Simulation summary

Crystal & Symmetry & System & Method & Remark & Formation energy from the elements [eV/atom] & lab value \\
\hline
TaNbCS$_2$ & C2/m & - & r2SCAN+D3(BJ) & - & -1.1 & - \\
Mn$_3$Ni$_4$Sn & R$\bar{3}$m & - & r²SCAN & - & -0.2 & - \\
BaY$_2$Te$_4$ & Cmcm & - & r2SCAN+rVV10 & - & -1.8 & - \\
Ca3Ni2P3 & Cmcm & - & r²SCAN & - & -1.0 & - \\
SnCd4Se5 & I-4 & - & AM05 & doubtful: it includes the strain energy of another functional's geometry & -0.5 & - \\
YRuVO$_6$ & P$\bar{1}$ & - & r²SCAN & - & -2.5 & - \\
MgZnGa & F$\bar{4}$3m & - & HSE06 & - & 0.0 & - \\
YZrRh$_2$ & P4/mmm & - & r²SCAN & - & -0.9 & - \\
Tl3AgAu2Cl9 & P-3m1 & - & r2SCAN+rVV10 & - & -0.8 & - \\
Zn$_2$SnGeAs$_4$ & I$\bar{4}$ & periodic 1/1 multilayer & PET-OMAD-S (machine-learned potential) & doubtful: a label or description may not fit the structure that was computed & -0.1 & - \\
PtScF6 & P-1 & - & r²SCAN & - & -2.7 & - \\
TiV$_5$Pd$_3$ & Fmm2 & - & GGA-PBEsol & - & -0.1 & - \\
Hf$_2$CuGa$_3$ & Cm & - & vdW-DF-cx & - & -0.5 & - \\
C$_4$H$_6$O$_2$N$_2$ & Pc & - & r2SCAN+rVV10 & - & -0.3 & - \\
InGa$_4$P$_4$Sb & R3m & - & PET-OMAD-S (machine-learned potential) & - & -0.3 & - \\
La$_3$NiAlS$_7$ & P6$_3$ & - & r²SCAN & - & -2.0 & - \\
rhombohedral bismuth(III) telluride & - & - & LAK & - & -0.2 & formation enthalpy -0.162 eV/atom \\
YCu & Pm-3m & - & r²SCAN & - & -0.2 & formation enthalpy -39 kJ/mol \\
wurtzite magnesium selenide & P6$_3$mc & - & r²SCAN & - & -1.5 & MgSe (Fm-3m): formation enthalpy -293 kJ/mol (powder, tabulated experimental enthalpy) \\
spinel ZnFeCrO$_4$ & Imma & - & HSE06 & - & -2.0 & - \\
Ti$_2$MoNi & Fm$\bar{3}$m & - & PET-OMat-S (machine-learned potential) & - & -0.3 & - \\
Nb$_6$PdPt & Pm$\bar{3}$ & - & r²SCAN & - & -0.3 & - \\
Rb4Pb9 & P21/m & - & r²SCAN & - & -0.3 & - \\
Pt$_2$Cu$_3$Au$_3$ & P2/m & periodic 1/1 multilayer & AM05 & doubtful: it includes the strain energy of another functional's geometry & -0.1 & - \\
LaIrCuAl$_5$ & Imm2 & - & r²SCAN & - & -0.7 & - \\
Y5ScRu6 & Immm & - & r²SCAN & - & -0.3 & - \\
Y$_5$Rh$_2$Pt$_2$ & Cmce & - & r²SCAN & - & -1.0 & - \\
Au2UTe6 & Cmcm & - & r2SCAN+rVV10 & - & -0.3 & - \\
LaC & I4/mmm & - & GGA-PBEsol & - & 0.3 & - \\
Hf$_3$Co$_2$Zn$_3$ & Cmcm & - & r²SCAN & - & -0.2 & - \\
HfTiP$_2$ & P$\bar{6}$m2 & - & r²SCAN & - & -1.4 & - \\
Cs$_2$MgMnCl$_6$ & Fm$\bar{3}$m & - & r2SCAN+U+rVV10 & - & -2.1 & - \\